Simulation summary

Calculations on In2AlP2As (space group I-4m2) with LDA yield a bulk elastic modulus of 74 GPa.
Calculations on MgHg<sub>2</sub>ZnS<sub>4</sub> (space group Pmn2<sub>1</sub>, #31) with r2SCAN yield an average volume per atom of 23.4 Å3/atom.
With HSE06, we obtain for LiZnP (space group P63mc) a calculated smallest direct band-gap energy E<sub>g</sub>,dir of 2.06 eV.
Calculations on RbNaSiF<sub>6</sub> (space group F-43m, #216) (start: r²SCAN) with G₀W₀@r2SCAN yield a min. E<sub>g</sub>^dir (G0W0, r2SCAN start) of 12.67 eV and an E<sub>g</sub>,dir − E<sub>g</sub> (G0W0 on r2SCAN) of 0.00 eV.
Calculations on ⅓ Br + ⅓ OH + ⅓ Sb on Ge(111) at +2.5% strain with PBEsol yield a reaction energy for surface grafting of -0.432 eV per site.
With PBEsol, we obtain for TiW<sub>2</sub>Al (space group P4/mmm, #123) a minimum optical phonon frequency ω<sub>min</sub> at the Γ point (imaginary modes negative) of 130.1 cm⁻¹, a ρ<sub>ab</sub> (phonon-limited, 300 K) of 38.48 μΩ·cm, a ρ<sub>ph</sub>(300 K) along c of 8.450 μΩ·cm, an electron-phonon interaction constant lambda of 0.395 and a mean free path of electrons at 300 K of 5.602 nm.
Calculations on KRu(CO<sub>3</sub>)<sub>2</sub> (space group R-3, #148) with r2SCAN yield a highest magnetic moment on any atom of 0.64 μB, a saturation magnetization of 0.00 T and a ferromagnetic stabilization energy relative to the lowest competing magnetic order of -7.3 meV per magnetic atom.
Calculations on Mn4CoB2P (space group I4/mcm) with r2SCAN yield a highest magnetic moment on any atom of 2.70 μB, a saturation magnetization of 1.76 T, a magnitude of the spin polarization at the Fermi level of 32 % and a ferromagnetic stabilization energy relative to the lowest competing magnetic order of 58 meV per magnetic atom.
Calculations on BaSeF6 (space group R-3m) with r2SCAN+rVV10 yield a formation enthalpy of -2.72 eV per atom.
Experiment gives Ti2Pd (I4/mmm) a volume of 16.00 Å³/atom (diffraction). Calculations on MoSi2-type Ti2Pd (space group I4/mmm) with r2SCAN yield an average volume per atom of 15.9 Å3/atom.
With HSEsol, we obtain for Na<sub>2</sub>ZnSiTe<sub>4</sub> (space group P4/nbm, #125) a formation enthalpy of -0.59 eV per atom.
Calculations on Cs2CuAuO2 (space group Fmmm) with HSE06 under pressure (with r2SCAN's cells and pressures) yield a HSE06 band gap volume deformation potential of 1.08 eV and a derivative of the minimum direct HSE06 bandgap with respect to ln V of 1.08 eV.
Calculations on the H<sub>i</sub> defect in Ag<sub>2</sub>HgO<sub>2</sub> (space group P4<sub>3</sub>2<sub>1</sub>2, #96) with r2SCAN, against HSE06's band edges yield a H<sub>i</sub> acceptor level above the VBM of 1.38 eV.
With r2SCAN+rVV10, we obtain for RuOCl<sub>3</sub> (space group P4<sub>2</sub>/mnm, #136) a highest magnetic moment on any atom of 1.04 μB, a saturation magnetization of 0.00 T and a ferromagnetic stabilization energy relative to the lowest competing magnetic order of -142 meV per magnetic atom.
With SevenNet-0 (machine-learned potential), we obtain for RuAgPt<sub>2</sub> (space group P3m1, #156) a minimum optical phonon frequency ω<sub>min</sub> at the Γ point (imaginary modes negative) of 25.56 cm⁻¹.
With rev-vdW-DF2, we obtain for Ta<sub>2</sub>Te<sub>3</sub> (space group C2/m, #12) a depth of the highest occupied state below the vacuum level in an isolated layer of 4.81 eV, a net magnetic moment per unit area of a freestanding monolayer of 0 μB per nm², a calculated band gap increase from bulk to freestanding monolayer of 0.00 eV and a ΔE<sub>vac</sub> across an isolated layer of 0.00 eV.
Calculations on BaMgBeP<sub>2</sub> (space group P3m1, #156) with derived from diffusion Monte Carlo on cohesion (with LDA's fixed nodes, against r2SCAN) yield a reduction in cohesive energy by diffusion Monte Carlo of 0.20 eV per atom.
Calculations on Sr2EuSnS4 (space group P2/m) with r2SCAN yield a highest magnetic moment on any atom of 6.82 μB, a saturation magnetization of 0.38 T and a ferromagnetic stabilization energy relative to the lowest competing magnetic order of 0.0 meV per magnetic atom.
Calculations on MgTeO<sub>4</sub> (space group Cmmm, #65) with r2SCAN+rVV10 yield a formation enthalpy of -1.82 eV per atom.
When unstrained SiO2 (P42/mnm) is measured, the optical gap is 8.75 eV (single crystal, 290 K, optical absorption threshold). With HSE06@PBE, we obtain for stishovite (silica) ([110] axis strained uniaxially by -2%) a calculated band gap of 7.71 eV.
Calculations on sodium trifluorostannate (space group P6<sub>3</sub>mc, #186) with PBEsol yield a net magnetization of 0.00 Bohr magnetons per atom.
Calculations on TlScS<sub>2</sub> (space group R-3m, #166) (temperature: 600, bands: hse06, carriers: electrons, doping: 19) with phonons at Γ and the response to a field (r2SCAN+rVV10) yield an AMSET input static dielectric constant ε<sub>0</sub> of 27.1 and an effective polar phonon energy of 30 meV.
With LAK, we obtain for SnSi<sub>11</sub> (space group Cm, #8) a hole eff. mass (directional harmonic avg.) of 0.329 m0.
Calculations on RaPtCu (space group P6<sub>3</sub>/mmc, #194) with r2SCAN+rVV10 yield a ρ of 10.59 g/cm³, a cohesive energy of 4.37 eV per atom and a density of states at the Fermi level of 0.431 per eV per atom.